| Compound | Space group | Method | Remark | Result | expt. |
|---|---|---|---|---|---|
| La0.5Bi0.5Ga0.75Sc0.25O3/CaSnO3 on La0.5Bi0.5Ga0.75Sc0.25O3(001) | - | a dielectric-dependent hybrid + spin-orbit coupling | this method failed a lab check: barrier for electrons | conduction band step from La0.5Bi0.5Ga0.75Sc0.25O3 to CaSnO3 -0.426 eV | - |
| C6H17Cl3GeO2P2 | P-1 | r2SCAN+rVV10 | - | average volume per atom 11.4 Å³ per atom | volume = 11.81 Å³/atom (120 K, diffraction) |
| RbBiHgTe3 | Cmcm | r2SCAN+rVV10 | - | shortest Hg–Te bond length 2.81 angstrom; shortest Bi–Te bond length 3.15 angstrom; shortest Rb–Te bond length 3.68 angstrom | - |
| Ca2MgPt3Zn4 | P-4m2 | r2SCAN | - | magnitude of CQ(Mg) 5.58 MHz; highest-frequency Mg NQR line 1.67 MHz | - |
| K2BiTaO6 | Fm-3m | HSE06 | - | E_form -1.88 eV/atom | - |
| Ni3Si(110) [Pm-3m]/Nd2O2S(0001) [P-3m1] stack | - | r2SCAN+rVV10 | - | shortest interatomic distance across the interface 1.89 angstrom; interfacial dipole 1.23 eV | - |
| LiCa2Si3 | Pnnm | r2SCAN | - | ħω_p (intraband, unscreened) 2.53 eV; smallest principal Drude plasma energy ħω_p 0.61 eV; first (lowest) plasmon energy 14.04 eV; solar absorptance αs (opaque) 60 %; visible transmittance T_vis at a film thickness of 10 nm 32 %; hyperbolic bandwidth 0.69 eV | - |
| LaPd3(100) [Pm-3m]/AlNbO4(001) [C2/m] stack | - | r2SCAN+rVV10 | - | shortest interatomic distance across the interface 2.25 angstrom | - |